Formula & Space group & System & Theory & Volume [Å³/atom] & experimental value \\
\hline
KLaMgSb₂ & No. 156 & - & r²SCAN & 36.2 & - \\
YbNi₂B₂C & No. 139 & - & r²SCAN & 10.6 & - \\
NaAuF₆ & No. 148 & - & r²SCAN & 14.3 & - \\
NbSiC₂ & No. 156 & - & optB88-vdW & 12.5 & - \\
CsCu3CdF12 & R-3m & - & HSE06 & 16.6 & - \\
K₂TiTe₃ & No. 36 & - & PBE & 38.7 & - \\
Hf₃N₄ & No. 227 & - & PBE & 13.4 & Hf3N4 (I-43d): volume = 10.75 Å³/atom (diffraction) \\
BaSr₂GeBr₂ & No. 164 & - & r2SCAN+rVV10 & 31.9 & - \\
Ta3TiC4 & Pm-3m & - & PBE & 11.0 & - \\
SnGeO₄ & No. 47 & - & rigid-ion Morse (force field) & 10.7 & - \\
ZrCo₃B₂ & No. 191 & - & PBE & 10.3 & volume = 10.39 Å³/atom (diffraction) \\
BaZn₂F₆ & No. 12 & - & r²SCAN & 15.9 & - \\
GeSi2 & P3m1 & - & GFN1-xTB (tight binding) & 22.7 & - \\
IrPS & Pca21 & - & HSE06 & 14.9 & - \\
LuTeF & No. 62 & - & r2SCAN+rVV10 & 23.2 & - \\
B₃N₂Sb & No. 119 & - & PET-OMAD-S (machine-learned potential) & 9.6 & - \\
K₃Ga₄Al₅ & No. 119 & - & r²SCAN & 24.8 & - \\
Rb₂SBr₆ & No. 225 & - & r2SCAN+rVV10 & 30.6 & - \\
MgZn3O4 & Cm & - & r²SCAN & 11.8 & - \\
Li5Hg3 & P63/mcm & - & PBEsol & 18.3 & - \\
CaNiSi & No. 62 & - & r²SCAN & 16.9 & - \\
KBa₂NPo & No. 123 & - & r2SCAN+rVV10 & 32.4 & - \\
LaPb₃ & No. 221 & at 8 GPa & r2SCAN+D3(BJ) & 26.4 & LaPb3 (Pm-3m) at ambient pressure: volume = 29.52 Å³/atom (diffraction) \\
La₃LuHf₄O₁₄ & No. 166 & - & r2SCANh & 13.8 & - \\
MgMnSeS & No. 33 & - & r²SCAN & 23.8 & - \\
NbCoSn half-Heusler & - & - & r²SCAN & 17.4 & volume = 17.53 Å³/atom (diffraction) \\
YAuAl & No. 62 & - & PBE & 21.0 & - \\
MgZnSe₂ & No. 156 & - & PET-OMat-S (machine-learned potential) & 25.3 & - \\
Y₂Co₂ZnSi₃ & No. 38 & - & r²SCAN & 16.2 & - \\
wurtzite GaN & No. 186 & -2.25% biaxial strain in the (0001) plane & Stillinger-Weber (force field) & 11.1 & unstrained GaN (P63mc): volume = 11.52 Å³/atom (diffraction) \\
Cs₂AgYCl₆ & No. 225 & - & PBEsol & 29.6 & - \\
Cs₂B₂S₃O₁₃ & No. 14 & - & r2SCAN+rVV10 & 14.6 & - \\